Q: What does r²SCAN give for trigonal Cd2SrAs2 [#164] (+1.6% uniaxial strain along [0001])?
A: The unit-cell edge length a is 4.466 angstrom, the unit cell dimension c is 7.570 angstrom, the theoretical density is 5.871 g/cm³, the average nearest-neighbor distance is 2.822 angstrom, the shortest Sr–neighbor distance in the first coordination shell is 3.209 angstrom and the maximum distance from Sr to its first-shell neighbors is 3.209 angstrom.
Experimentally, unstrained Cd2SrAs2 (P-3m1) has a = 4.46, c = 7.42 Å.

Q: What does r²SCAN give for tetragonal YSr4Te5 [#87]?
A: The unit-cell edge length a is 10.39 angstrom, the unit cell dimension c is 6.578 angstrom, the theoretical density is 5.038 g/cm³, the average nearest-neighbor distance is 3.211 angstrom and the minimum atomic pair distance r_min is 3.145 angstrom.

Q: What does r²SCAN give for Sn(Ta) (site 2 of 2) in orthorhombic tritantalum pentanitride [#63] (16.7% Sn)?
A: The unit-cell edge length a is 3.877 angstrom, the unit cell dimension b is 10.39 angstrom, the unit cell dimension c is 10.38 angstrom, the average bond length at the dopant site (6 nearest neighbors) is 2.174 angstrom and the volume change per atom is 2.148 %.

Task: estimate the GGA-PBE result for rutile-type nickel difluoride.
Answer: unit-cell edge length a 4.723 angstrom and unit cell dimension c 3.100 angstrom
When it is measured, a = 4.65, c = 3.08 Å (rutile).

Q: What does vdW-DF3-opt2 give for hexagonal Ni5Pr [#191]?
A: The unit-cell edge length a is 4.945 angstrom and the unit cell dimension c is 3.940 angstrom.
In the lab, it shows a = 4.94, c = 3.97 Å (D2d).

Task: estimate the HSE result for rhombohedral NiCaF6 [#148].
Answer: unit-cell edge length a 5.187 angstrom, unit cell dimension c 13.99 angstrom, theoretical density 3.250 g/cm³ and average nearest-neighbor distance 1.834 angstrom

Q: What does r²SCAN give for Hf2TiCu4Si4 [C2/m]?
A: The unit-cell edge length a is 7.369 angstrom, the unit cell dimension b is 12.85 angstrom and the unit cell dimension c is 3.892 angstrom.

Task: estimate the HSE result for monoclinic Ca4BaTe3Se2 [#8].
Answer: unit-cell edge length a 14.92 angstrom, unit cell dimension b 4.470 angstrom, unit cell dimension c 11.02 angstrom, theoretical density 4.349 g/cm³, average nearest-neighbor distance 3.088 angstrom and β angle of the conventional unit cell 119.4 °

Task: estimate the BLYP result for spinel zinc gallium oxide.
Answer: unit-cell edge length a 8.532 angstrom
Experimentally, it has a = 8.331 Å (spinel, single crystal).

Task: estimate the r2SCAN+rVV10 result for ScGeSe3 [Cmc21] (-0.5% biaxial strain in the (010) plane).
Answer: unit-cell edge length a 3.759 angstrom, unit cell dimension b 18.99 angstrom, unit cell dimension c 6.666 angstrom, theoretical density 4.948 g/cm³, average nearest-neighbor distance 2.560 angstrom and shortest Se–neighbor distance in the first coordination shell 2.475 angstrom

Q: What does r²SCAN give for trigonal MoCs2F6 [#164]?
A: The unit-cell edge length a is 6.270 angstrom and the unit cell dimension c is 5.020 angstrom.

Q: What does r2SCAN+D3(BJ) give for triclinic C10H6Cl2N2S2 [#2] (at 1 GPa)?
A: The unit-cell edge length a is 5.998 angstrom, the unit cell dimension b is 7.099 angstrom, the unit cell dimension c is 12.30 angstrom, the theoretical density is 1.887 g/cm³, the average nearest-neighbor distance is 1.301 angstrom and the shortest N–neighbor distance in the first coordination shell is 1.295 angstrom.

Q: What does r2SCANh give for K2PdSe10 [Pbam]?
A: The unit-cell edge length a is 8.496 angstrom, the unit cell dimension b is 16.749 angstrom and the unit cell dimension c is 11.128 angstrom.

Task: estimate the HSE06+D3 result for body-centered cubic sulphur hexafluoride (at 6 GPa) (remark: doubtful: the pseudopotential, basis or grid may have caused an error).
Answer: unit-cell edge length a 5.384 angstrom and theoretical density 3.108 g/cm³
In the lab, SF6 (Im-3m) at ambient pressure shows a = 5.89 Å (190 K, neutron powder diffraction). In the lab, SF6 (phase not stated) at ambient pressure shows a density of 2.863 g/cm³ (77.95 K).

Q: What does B3LYP give for Fe2P-type Pt2Ge?
A: The unit-cell edge length a is 6.821 angstrom and the unit cell dimension c is 3.644 angstrom.
Experimentally, it has a = 6.683, c = 3.527 Å (Fe2P type).

Q: What does HSE give for monoclinic AuIrS4 [#10] (+2.25% biaxial strain in the (001) plane)?
A: The unit-cell edge length a is 4.636 angstrom, the unit cell dimension b is 3.631 angstrom, the unit cell dimension c is 6.973 angstrom, the theoretical density is 7.321 g/cm³, the average nearest-neighbor distance is 2.288 angstrom and the shortest Ir–neighbor distance in the first coordination shell is 2.359 angstrom.

Q: What does HSE06+D3 give for triclinic C10H6Se2 [#2] (at 1.5 GPa)?
A: The unit-cell edge length a is 5.568 angstrom, the unit cell dimension b is 7.504 angstrom, the unit cell dimension c is 9.784 angstrom, the theoretical density is 2.391 g/cm³, the average nearest-neighbor distance is 1.236 angstrom and the shortest Se–neighbor distance in the first coordination shell is 1.866 angstrom.

Task: estimate the r²SCAN result for tetragonal Mg3Zr2Hf [#139] (-3% biaxial strain in the (110) plane).
Answer: unit-cell edge length a 5.003 angstrom, unit cell dimension c 20.43 angstrom, theoretical density 5.652 g/cm³, average nearest-neighbor distance 3.016 angstrom, shortest Mg–neighbor distance in the first coordination shell 3.012 angstrom and maximum distance from Mg to its first-shell neighbors 3.034 angstrom

Q: What does HSE give for AlB2-type zirconium boride?
A: The unit-cell edge length a is 3.161 angstrom and the unit cell dimension c is 3.518 angstrom.
In the lab, it shows a = 3.169, c = 3.53 Å.

Task: estimate the GGA-PBEsol result for monoclinic SnZnAg2STe3 [#8] (+1% biaxial strain in the (001) plane).
Answer: unit-cell edge length a 8.537 angstrom, unit cell dimension b 8.757 angstrom, unit cell dimension c 7.489 angstrom, theoretical density 5.859 g/cm³, average nearest-neighbor distance 2.523 angstrom and shortest Zn–neighbor distance in the first coordination shell 2.361 angstrom

Q: What does r2SCAN+D4 give for orthorhombic ZnHo2BaO5 [#62]?
A: The unit-cell edge length a is 12.240 angstrom, the unit cell dimension b is 5.670 angstrom and the unit cell dimension c is 7.009 angstrom.
In the lab, it shows a = 12.342, b = 5.712, c = 7.071 Å (diffraction, on the paper's own axes).

Q: What does r²SCAN give for monoclinic Pb5Si4C3 [#6] (at 0.5 GPa)?
A: The unit-cell edge length a is 7.313 angstrom, the unit cell dimension b is 3.921 angstrom, the unit cell dimension c is 9.604 angstrom, the theoretical density is 7.147 g/cm³, the average nearest-neighbor distance is 2.101 angstrom and the shortest C–neighbor distance in the first coordination shell is 1.352 angstrom.

Q: What does r²SCAN give for InAl3P3Sb [Pmm2] (-1% uniaxial strain along [001])?
A: The unit-cell edge length a is 4.077 angstrom, the unit cell dimension b is 4.079 angstrom, the unit cell dimension c is 11.40 angstrom, the theoretical density is 3.595 g/cm³, the average nearest-neighbor distance is 2.446 angstrom and the shortest Al–neighbor distance in the first coordination shell is 2.395 angstrom.

Task: estimate the HSE result for orthorhombic Zn2BeMgSe4 [#42].
Answer: unit-cell edge length a 8.013 angstrom, unit cell dimension b 8.014 angstrom, unit cell dimension c 11.03 angstrom, theoretical density 4.501 g/cm³ and average nearest-neighbor distance 2.342 angstrom

Task: estimate the r²SCAN result for tetragonal Pd2LaSbP [#129].
Answer: unit-cell edge length a 4.520 angstrom, unit cell dimension c 10.04 angstrom, theoretical density 8.162 g/cm³, average nearest-neighbor distance 2.690 angstrom and average bond length from P to its 4 closest atoms 2.451 angstrom

Task: estimate the r²SCAN result for monoclinic WBaAs3 [#12] (at 3 GPa).
Answer: unit-cell edge length a 16.94 angstrom, unit cell dimension b 4.541 angstrom, unit cell dimension c 7.180 angstrom, theoretical density 6.651 g/cm³, average nearest-neighbor distance 2.572 angstrom and shortest As–neighbor distance in the first coordination shell 2.369 angstrom

Task: estimate the r²SCAN result for trigonal ZnCd5STe5 [#156].
Answer: unit-cell edge length a 4.496 angstrom, unit cell dimension c 22.20 angstrom, theoretical density 5.543 g/cm³ and average nearest-neighbor distance 2.717 angstrom

Q: What does r²SCAN give for tetragonal Sn2Pt5 [#123]?
A: The unit-cell edge length a is 4.020 angstrom, the unit cell dimension c is 7.604 angstrom, the theoretical density is 16.39 g/cm³, the average nearest-neighbor distance is 2.740 angstrom, the shortest Sn–neighbor distance in the first coordination shell is 2.704 angstrom and the maximum distance from Sn to its first-shell neighbors is 2.843 angstrom.

Task: estimate the r²SCAN result for orthorhombic NbGe [#71] (-0.75% uniaxial strain along [100]).
Answer: unit-cell edge length a 3.402 angstrom, unit cell dimension b 5.203 angstrom, unit cell dimension c 7.935 angstrom, theoretical density 7.827 g/cm³, average nearest-neighbor distance 2.579 angstrom and shortest Ge–neighbor distance in the first coordination shell 2.479 angstrom

Q: What does HSE give for rhombohedral Be2HgCd2S5 [#160]?
A: The unit-cell edge length a is 3.839 angstrom, the unit cell dimension c is 48.90 angstrom, the theoretical density is 4.820 g/cm³ and the average nearest-neighbor distance is 2.276 angstrom.

Task: estimate the PBE+U result for orthorhombic TiCoAgO4 [#62].
Answer: unit-cell edge length a 9.624 angstrom, unit cell dimension b 6.621 angstrom and unit cell dimension c 5.346 angstrom

Q: What does r²SCAN give for V4O9 [Pnma] (+1.5% uniaxial strain along [010])?
A: The unit-cell edge length a is 17.38 angstrom, the unit cell dimension b is 3.675 angstrom, the unit cell dimension c is 9.419 angstrom, the theoretical density is 3.840 g/cm³, the average nearest-neighbor distance is 1.743 angstrom and the shortest O–neighbor distance in the first coordination shell is 1.642 angstrom.
When V4O9 (Pnma) is measured, a = 17.926, b = 3.631, c = 9.396 Å (diffraction, on the paper's own axes). When unstrained V4O9 (orthorhombic, Pnma) is measured, the density is 3.77 g/cm³ (X-ray density).